La7Ru2Ga2 (Imm2) / DFT-r2SCAN / calculated bandgap energy 0.0 eV
C8H5ClO3 (P21/c) / r²SCAN+rVV10 shifted to the HSE06 gap / optical absorption edge at 1 μm⁻¹ (direct transitions only) 3.26 eV / calculated absorption onset energy minus bandgap 0.01 eV / optical absorption edge at 10 μm⁻¹ (direct transitions only) 3.32 eV / direct absorption coefficient at 589 nm 0.00 per μm / theoretical maximum power conversion efficiency of a 0.5 μm thick solar cell from direct absorption 2.5 %
CuGe2Rh (Pmc2_1) / DFT-r2SCAN / zz component of the Rh electric-field-gradient tensor in its principal axis system 1.79 ×10²¹ V/m² / EFG asymmetry parameter η at the Rh site 0.94 / zz component of the Cu electric-field-gradient tensor in its principal axis system -1.75 ×10²¹ V/m² / EFG asymmetry parameter η at the Cu site 0.20 / magnitude of CQ(Cu) 9.33 MHz / frequency of the uppermost Cu NQR line 4.70 MHz
BaFe2O5Sm (P4/mmm) / r²SCAN+U shifted to the HSE06 gap (remark: 4f levels left out) / optical absorption edge at 10 μm⁻¹ (direct transitions only) 1.65 eV / theoretical maximum power conversion efficiency of a 0.5 μm thick solar cell from direct absorption 27.2 %
Fe4CuAl5 (P4/mmm) / WC / magnetic moment 0.2 Bohr magnetons per atom
Ru4SmSn6 (I-42m) / DFT-r2SCAN / reflectivity (450 nm) 50 % / reflectivity (550 nm) 47 % / reflectivity (633 nm) 44 % / reflectivity (650 nm) 45 %
Pb2CuNpS5 (Cmc21) / DFT-r2SCAN / magnetic moment 0.2 Bohr magnetons per atom
Zr3GeO8 (101) (I-42m)/gallium phosphate (10-10) (P3_121) / r²SCAN+rVV10 with HSE06 band edges / barrier height for holes going from the film to the substrate 1.13 eV / barrier height for electrons going from the substrate to the film 0.135 eV
AsKLiNaS4 (I-4) / r²SCANh / cell volume per atom 24 Å^3/atom
Al6CuPd5 (Cmmm) / DFT-r2SCAN / shear modulus G 59.9 GPa / Young's modulus E 160 GPa / lateral contraction ratio ν 0.34 / density 7.48 g/cm^3 / bulk modulus B 165 GPa / universal anisotropy factor AU 1.8
Cu3Mg4Rh (P4/mmm) / DFT-PBEsol / minimum optical phonon frequency ω_min at the Γ point (imaginary modes negative) 55.42 cm-1 / e-ph resistivity at 300 K (I ∥ ab) 8.094 μΩ-cm / phonon-limited electrical resistivity ρc at 300 K 9.663 μΩ-cm / λep 0.305 / electron mean free path λ (300 K) 11.80 nm
BST50 (100) (I4mm) [perovskite (110)] on top of cadmium telluride (110) (F-43m) / r²SCAN+rVV10 / W_sep 0.576 J/m^2 / shortest interfacial contact distance 2.23 Å / dipole-induced potential shift at the interface -0.755 eV
Sr3CaAu2Sb2 (P-4m2) / SOGGA / bulk elastic modulus 46 GPa
(100)-oriented Ba3GeMgN4 surface (Pnna), top layer 2 Ba, then 2 N and 2 N, from the bulk band edges / DFT-HSE06 (remark: The ionisation energy lies outside the usual range, so it may be wrong) / surface ionization potential 1.6 eV
AlSnSe2 (I4/mcm) / HSE06+SOC / S (undoped, τ ∝ 1/DOS, 300 K) 29 μV K⁻¹ / S (undoped, τ ∝ 1/DOS, 600 K) 44 μV K⁻¹ / S (undoped, τ ∝ 1/DOS, 900 K) 57 μV K⁻¹
FeRu3Y2 (R-3m) / r²SCAN+SOC / magnetic polarization J (spin only) 0.23 T
BaCu2Mg2 (I4/mmm), +1.5% uniaxial strain along [001] / DFT-r2SCAN / minimum optical phonon frequency ω_min at the Γ point (imaginary modes negative) 95.38 cm-1
KCa2(HPO4)(H2PO4)3·2H2O (P1) / DFT-r2SCAN / pressure derivative of the band gap 151 meV/GPa / calculated V(dE_g/dV) -6.64 eV / calculated volume deformation potential of the minimum direct band gap -7.12 eV / bulk modulus B 43.8 GPa
LiTl (100) (Pm-3m) on top of yttrium orthovanadate (110) (I4_1/amd) / r²SCAN+rVV10 (remark: this method failed a lab check: work of separation) / W_sep 1.12 J/m^2
hafnium oxide–ReZr interface / r²SCAN with HSE06 band edges (remark: a learned potential made the glass; doubtful) / EF − Ev at the interface 4.32 eV
BaSrCdAsP (Cmc21) / r²SCAN+rVV10 / electron mass parallel to the c-axis 0.22 m_0 / me*[100] 0.24 m_0 / electron effective mass along b 0.27 m_0
CoLi3MnO6 (C2) / DFT-HSE06 / highest Mn on-site moment magnitude within atom-centered spheres 2.58 μ_B / highest Co on-site moment magnitude within atom-centered spheres 1.70 μ_B
MnWO4(SeO3) (P21/c) / HSE06+D3 / cell volume per atom 12 Å^3/atom
ferroelectric sodium nitrite / DFT-r2SCAN / stiffness coefficient c44 15.1 GPa / stiffness coefficient c55 5.3 GPa / stiffness coefficient c66 9.9 GPa
Ag7BiF12 (R-3) / DFT-r2SCAN / N(EF) 0.47 per eV per atom
(100)-oriented CuHfSi surface (Pnma), top layer Hf, then Hf / DFT-r2SCAN / WF 3.7 eV
Hf2PtRe (P4/mmm) / DFT-PBEsol / cell volume per atom 17 Å^3/atom
BaS3Sr2 (P-3m1), holes / r²SCAN+SOC / 600 K Seebeck coefficient when doped to 1e+18 carriers per cubic centimeter 676 μV K⁻¹ / 600 K Seebeck coefficient when doped to 1e+19 carriers per cubic centimeter 479 μV K⁻¹ / 600 K Seebeck coefficient when doped to 1e+20 carriers per cubic centimeter 288 μV K⁻¹ / 600 K Seebeck coefficient when doped to 1e+21 carriers per cubic centimeter 131 μV K⁻¹
Ba2Hf2O7Sr (I4/mmm) / DFT-r2SCAN / distance between the nearest hafnium and oxygen atoms 2.06 Å / distance between the nearest barium and oxygen atoms 2.66 Å / distance between the nearest strontium and oxygen atoms 2.89 Å
ruthenium monohydride (RuH) (Fm-3m) / DFT-r2SCAN / reflectance dip wavelength 700 nm / dip reflectance 71 %
η-Fe3Mo3N / DFT-r2SCAN / m(Mo) 0.07 μ_B / m(N) 0.04 μ_B
monoclinic LiYO2 (P21/c) / DFT-r2SCAN / cell volume per atom 13 Å^3/atom; vs lab value: volume = 12.87 Å³/atom (diffraction)